First-principles data

Q: What does r2SCAN give for Mg<sub>6</sub>InSn [P-6m2]?
A: The calculated band-gap energy (incl. SOC) is 0.00 eV.

Task: estimate the HSE06 result for a random alloy of Ba0.9Sr0.1MoO4 [I41/a].
Answer: calculated band-gap energy (incl. SOC) 5.54 eV and calculated band gap bowing parameter 0.13 eV

Q: What does r2SCAN+rVV10 give for ZnNiMnTe<sub>3</sub> [P2<sub>1</sub>/m]?
A: The calculated band-gap energy (incl. SOC) is 0.00 eV.

Q: What does r2SCAN+rVV10 give for Ba<sub>4</sub>Te<sub>3</sub> [R-3m]?
A: The calculated band-gap energy (incl. SOC) is 0.00 eV.

Task: estimate the r2SCAN result for Ca<sub>2</sub>NiPtZn [Imm2].
Answer: calculated band-gap energy (incl. SOC) 0.00 eV

Q: What does HSE06 give for a random alloy of CuAlSSe [I-42d]?
A: The calculated band-gap energy (incl. SOC) is 2.66 eV and the calculated band gap bowing parameter is 0.22 eV.

Experimentally, Zr3Ir (I-42m) has a band gap of 0 eV (a metal, no gap).
Task: estimate the r2SCAN result for Zr3Ir [Cmcm].
Answer: calculated band-gap energy (incl. SOC) 0.00 eV

Task: estimate the r2SCAN result for Ti4Ni2Pt3 [C2/m].
Answer: calculated band-gap energy (incl. SOC) 0.00 eV

Q: What does r2SCAN give for VNi<sub>6</sub>Sn [P4/mmm]?
A: The calculated band-gap energy (incl. SOC) is 0.00 eV.

Task: estimate the HSE06 result for Ga<sub>7</sub>BN<sub>8</sub> [Cm].
Answer: calculated band-gap energy (incl. SOC) 3.40 eV

Q: What does HSE06 give for Mg<sub>30</sub>HgZnSe<sub>31</sub> [P4mm]?
A: The calculated band-gap energy (incl. SOC) is 2.54 eV.

Task: estimate the r2SCAN result for Ca2Au5Si3 [Cmc21].
Answer: calculated band-gap energy (incl. SOC) 0.00 eV

Task: estimate the r2SCAN result for Fe<sub>6</sub>Sn<sub>23</sub> [Fm-3m].
Answer: calculated band-gap energy (incl. SOC) 0.00 eV

Task: estimate the r2SCAN result for Ba<sub>2</sub>Au<sub>7</sub>Sb [P-4m2].
Answer: calculated band-gap energy (incl. SOC) 0.00 eV

Task: estimate the r2SCAN result for Hf<sub>5</sub>TaCo<sub>6</sub> [Immm].
Answer: calculated band-gap energy (incl. SOC) 0.00 eV

Q: What does r2SCAN give for ScZrAu<sub>2</sub> [P4/mmm]?
A: The calculated band-gap energy (incl. SOC) is 0.00 eV.

Q: What does r2SCAN+rVV10 give for AuNpI<sub>6</sub> [C2/m]?
A: The calculated band-gap energy (incl. SOC) is 0.00 eV.

Task: estimate the r2SCAN result for Sc6HfZr3 [P21/m].
Answer: calculated band-gap energy (incl. SOC) 0.00 eV

Q: What does HSE06 give for Na8UO6 [R-3]?
A: The calculated band-gap energy (incl. SOC) is 0.00 eV.

Q: What does r2SCAN give for BaPt<sub>2</sub>Ga [Pmmn]?
A: The calculated band-gap energy (incl. SOC) is 0.00 eV.

Q: What does r2SCAN give for Ba<sub>2</sub>LaPtO<sub>6</sub> [Fm-3m]?
A: The calculated band-gap energy (incl. SOC) is 0.00 eV.

Task: estimate the r2SCAN result for Ni<sub>2</sub>Rh<sub>9</sub>Pt [P4/mmm].
Answer: calculated band-gap energy (incl. SOC) 0.00 eV

Task: estimate the r2SCAN result for Li2ScSbO [P4/mmm].
Answer: calculated band-gap energy (incl. SOC) 0.00 eV

Q: What does r2SCAN give for SrAu<sub>3</sub>Ge [P4/nmm]?
A: The calculated band-gap energy (incl. SOC) is 0.00 eV.